Simulation summary

| Compound | Space group | System | Theory | Remark | Result | experimental value |
|---|---|---|---|---|---|---|
| MgAlSiN3 | Cc | - | PBEsol | - | net spin moment 0.0 Bohr magnetons per atom | - |
| CsNaCu2Se4 | P-42_1m | - | r2SCAN+rVV10 | - | density ρ 4.80 g/cc; cohesive energy of the solid 3.18 eV per atom | - |
| Ag5Mg2F7 | Cmmm | - | r²SCAN | - | volume per atom 14 Å^3/atom | - |
| AlTaO4 | C2/m | - | r²SCAN | - | αV KT (r2SCAN, 300 K) 2.00 MPa/K | - |
| GaAlP2 | P3m1 | -2% biaxial strain in the (0001) plane | PBEsol on HSE06 bands + SOC | - | electron mobility averaged over all directions at 300 K 453.7 cm2/V·s; 300 K electron mobility averaged within the strain plane 410.1 cm2/V·s; out-of-plane electron mobility at 300 K under in-plane strain 540.7 cm2/V·s; μp at 300 K (isotropic average) 201.2 cm2/V·s; μp (∥ strained plane, avg., 300 K) 239.1 cm2/V·s; hole mobility perpendicular to the strained plane at 300 K 125.4 cm2/V·s | - |
| rhombohedral LaAlO3 | - | temperature: 300 | Boltzmann equation in r2SCAN | - | r2SCAN direction-averaged lattice thermal conductivity κL at 300 K 10.0 W/(m·K) | thermal conductivity 0.32 W/(cm K) (single crystal, substrate at superconducting YBCO bolometer operating temperature) |
| CdIn2Te3Se | P1 | - | r2SCAN+rVV10 | - | net spin moment 0.0 Bohr magnetons per atom | - |
| Rb2Tl2TiO4 | P2_1/c | - | r2SCAN+rVV10 | - | volume per atom 22 Å^3/atom | - |
| ScCo2Si2 | I4/mmm | - | PBEsol | without LO-TO splitting | maximum zone-center phonon frequency (no LO-TO splitting) 490 1/cm | - |
| delafossite AgInO2 | R-3m | - | HSE06 | - | calculated Eg^dir 2.54 eV; density ρ 7.14 g/cc; E_hull (compound itself excluded from the hull) -30 meV atom⁻¹ | smallest direct gap 3.0 eV (3-layer polytype, powder, diffuse reflectance) |
| NaGe2 | I4_1/amd | - | r²SCAN | - | density ρ 3.88 g/cc; cohesive energy of the solid 2.92 eV per atom; DOS(EF) 0.333 per eV per atom | - |
| zinc-blende SiC | - | sheared by +1.8% between the [001] and [110] axes | GFN1-xTB (tight binding) | - | calculated smallest direct gap 3.760 eV | unstrained SiC (cubic, F-43m): smallest direct gap 6.0 eV (300 K) |
| matlockite-type BaFI | - | - | PBEsol | - | volume per atom 28 Å^3/atom | volume 28.74 Å³/atom (diffraction) |
| Ag2S | P4/nmm | - | r2SCAN+D4 | - | ΔHf -0.1 eV per atom | Ag2S (P21/c): formation enthalpy -33 kJ/mol (298 K) |
| chalcopyrite LiAlTe2 | - | - | HSE06 | - | calculated Eg^dir 3.08 eV; calculated energy gap including spin-orbit interaction 2.84 eV | - |
| KZnGe | P6_3/mmc | - | r²SCAN | - | ΔHf -0.1 eV per atom | - |
| ZnAu2RhO4 | P2/m | - | r²SCAN | - | density ρ 10.40 g/cc; DOS(EF) 0.556 per eV per atom | - |
| TlCrCl3 | P3_121 | - | r2SCAN+U | - | calculated energy gap 0.1 eV | - |
| K3Be4(P3O10)(PO4)2 | C2 | - | r²SCAN | - | optical dielectric constant 2.29 | - |
| PrFeSi3 | I4mm | (100) facet, NM calculation | r²SCAN | - | specific surface energy 1.4 J/m² | - |
| ordered HgSe0.2Te0.8 | R3m | - | PET-OMAD-S (machine-learned potential) | - | lowest optical-branch frequency at the BZ center (negative for an imaginary mode) 12.38 1/cm | - |
| vacancy-ordered double perovskite Cs2SnCl6 | - | under 3 GPa pressure | HSE06@PBE | - | calculated energy gap 3.7 eV | Cs2SnCl6 (cubic vacancy-ordered perovskite, Fm-3m) at ambient pressure: optical gap 4.4 eV (powder, optical absorption) |
| WSiC2 | P-4m2 | on the lattice of TiSiC2 | vdW-DF-cx | - | mean density of states in a window of roughly ±0.2 eV centred on EF 0.467 states/eV per atom | - |
| Li2V5O12 | P1 | - | r2SCAN+U | the magnetic order is undecided | maximum atomic magnetic moment μ_max 0.83 Bohr magnetons; μ_0M_s 0.14 T; energetic preference for ferromagnetism over the lowest-lying alternative ordering 0.0 meV per magnetic atom | - |